Q: What does HSE give for PtSi4C4Sn [P3m1] (+1% biaxial strain in the (11-20) plane)?
A: The theoretical bandgap is 0.00 eV.

Task: estimate the r²SCAN result for KSbNO$_3$F$_3$ [Pbca].
Answer: electron effective mass m$_n$* (density of states) 12 mₑ, electron effective density of states (Nc) at room temperature 1.1e+21 cm⁻³, splitting between the lowest and second-lowest conduction bands 0.00 eV, valence-band hole effective mass 4.0 mₑ, valence-band density-of-states effective mass 4.7 mₑ and effective density of states in the valence band at room temperature 2.6e+20 cm⁻³

Task: estimate the r2SCAN+rVV10 result for Al$_3$AsTe$_3$ [Cm] (temp. 300 K).
Answer: median group velocity v$_g$ of the heat carriers in the most thermally resistive direction 1.2 km/s and median lifetime of phonons carrying heat along the worst-conducting direction 35 ps

Q: What does GGA-PBEsol give for Sn$_2$Co [Fm-3m]?
A: The V/N is 19.1 Å3/atom.
Experimentally, Sn2Co (I4/mcm) has a volume of 18.42 Å³/atom (diffraction).

Task: estimate the r2SCAN+U result for V$_2$HfO$_6$ [Cm] (remark: has imaginary modes; without LO-TO splitting).
Answer: maximum zone-center phonon frequency (no LO-TO splitting) 830 cm-1

Task: estimate the r2SCAN+U result for MnOF [C2/m].
Answer: minimum manganese–oxygen bond distance d$_{min}$ 1.86 Å and minimum manganese–fluorine bond distance d$_{min}$ 1.94 Å

Task: estimate the GGA-PBEsol result for ZnHg$_2$Mg$_2$S$_5$ [R3m] (cell parameters taken from Cd$_2$Hg$_2$ZnS$_5$).
Answer: lowest q = 0 optical phonon frequency ν$_{opt}$ (minus sign if imaginary) 24.32 cm-1

Q: What does HISS give for AlGaInP$_3$ [Pmm2]?
A: The theoretical lowest direct bandgap is 2.496 eV.

Task: estimate the r2SCAN+rVV10 result for SbTeAt [P3m1].
Answer: electron effective mass m$_n$* (density of states) 0.42 mₑ, electron effective density of states (Nc) at room temperature 6.8e+18 cm⁻³, splitting between the lowest and second-lowest conduction bands 0.43 eV, valence-band hole effective mass 0.49 mₑ, valence-band density-of-states effective mass 1.8 mₑ and effective density of states in the valence band at room temperature 6e+19 cm⁻³

Q: What does r²SCAN give for Nb$_2$TiZrO$_6$N$_2$ [P-1]?
A: The shear modulus μ is 94 GPa and the E is 247 GPa.

Q: What does r²SCAN give for ZrPSe [Immm]?
A: The N_4d(E$_F$) of Zr in states/(eV·Zr atom) is 0.18, the N_3p(E$_F$) of P in states/(eV·P atom) is 0.12 and the N_4p(E$_F$) of Se in states/(eV·Se atom) is 0.058.

Task: estimate the r2SCAN+SOC result for Al$_3$CoHf$_2$ [P6$_3$/mmc].
Answer: μ$_{orb}$ of Co (spins ∥ c) 0.107 μ_B and local orbital moment on Co for spin quantisation along the a axis 0.074 μ_B